DFT results

At the HSE06 level, KAlH2 (Cmcm) shows a calculated E_g of 1.77 eV.

According to r2SCAN, ordered Mg0.375Zn0.625S (R3m, #160) has a calculated E_g of 2.93 eV.

At the HSE06 level, V3Ta2MoC6 (P4mm, #99) shows a calculated E_g of 0.00 eV.

At the MGGAC level, InVO4 (indium vanadate) (Cmcm, #63) shows a calculated E_g of 3.84 eV.

According to HSE06, La2ReO5 (I4/m, #87) has a calculated E_g of 2.16 eV.

At the v2-sregTM level, W2B3 (Cmcm, #63) shows a calculated E_g of 0.00 eV.

According to HSE06, a disordered solid solution of Mg0.083Ni0.917Ta2O6 (P42/mnm, #136) has a calculated E_g of 4.42 eV.

Experiment gives BaMn2As2 (I4/mmm) a band gap of 0.86 eV (single crystal, infrared transmission). At the PBE0 level, BaMn2As2 (barium manganese arsenide) (I4/mmm, #139) shows a calculated E_g of 1.69 eV.

At the LDA level, Zr2ReRh (P4/mmm) shows a calculated E_g of 0.00 eV.

According to HSE06, a (100)-oriented surface of SrCa2Pd2 (P4/mbm, #127) (7.9 Å film) has a calculated E_g of 0.00 eV.

According to HSE06, ordered Na0.5K0.5TaS2 (P-3m1, #164) has a calculated E_g of 1.20 eV.

When AgInO2 (R-3m) is measured, the optical gap is 1.9 eV (optical onset). At the r2SCAN0 level, delafossite AgInO2 (R-3m) shows a calculated E_g of 2.72 eV.

According to evGW@r2SCAN, Ca3ZnO4 (Cmmm, #65) has a calculated E_g of 5.62 eV.

At the HSE06 level, Pb8Sn7RuTe16 (Cm, #8) shows a calculated E_g of 0.25 eV.

According to HSE06, ordered FeAl1.5Ga0.5 (C2, #5) (+0.5% biaxial strain in the (001) plane) has a calculated E_g of 0.70 eV.

At the HSE06 level, Na4SiGeO6 (Cm) (1 + 1 superlattice) shows a calculated E_g of 5.18 eV.

At the HSE06 level, C6H4Cl2N2Ni (Pnma, #62) shows a calculated E_g of 3.57 eV.

At the HSE06 level, LaLuAg2Cu2Zn6 (Imm2, #44) shows a calculated E_g of 0.00 eV.

At the r2SCAN level, Gd3Lu5O12 (R-3, #148) shows a calculated E_g of 3.91 eV.

At the HSE12s level, MgMoIr2 (P4/mmm, #123) shows a calculated E_g of 0.00 eV.

According to r2SCAN, MgCdGe2As4 (I-4) (at 3 GPa) has a calculated E_g of 1.00 eV.

At the HSE06 level, Ca2SiF8 (C2/m) shows a calculated E_g of 9.57 eV.

According to PBEsol, TaCoPt2Al4 (P4/mmm, #123) has a calculated E_g of 0.00 eV.

At the GAM level, TaCoTe2 (P21/c, #14) shows a calculated E_g of 0.00 eV.

At the HSE06 level, RaSr3F8 (Pm-3m, #221) shows a calculated E_g of 8.09 eV.

According to r2SCAN, Ni6ZnAl5 (Cmmm, #65) has a calculated E_g of 0.00 eV.

According to HSE06+D3(BJ), C2CdN2Se2 (C2/m) (at 0.5 GPa) has a calculated E_g of 2.10 eV.

At the LDA level, Sc2Pb (P4/nmm, #129) (on the lattice of Sc2Sb) shows a calculated E_g of 0.00 eV.

At the HSE06 level, Fr2LiRh3F12 (R-3m, #166) shows a calculated E_g of 3.40 eV.

At the G0W0@PBE level, KY(TeO3)2 (Pnma) (on the r2SCAN structure) shows a calculated E_g of 5.06 eV.

At the PBEsol level, BaSr3SbBr5 (Imm2, #44) (-2.4% biaxial strain in the (010) plane, other dimensions held) shows a calculated E_g of 1.18 eV.

At the rVV10 level, C6H8Cl2N2Ni (P2/c, #13) shows a calculated E_g of 0.64 eV.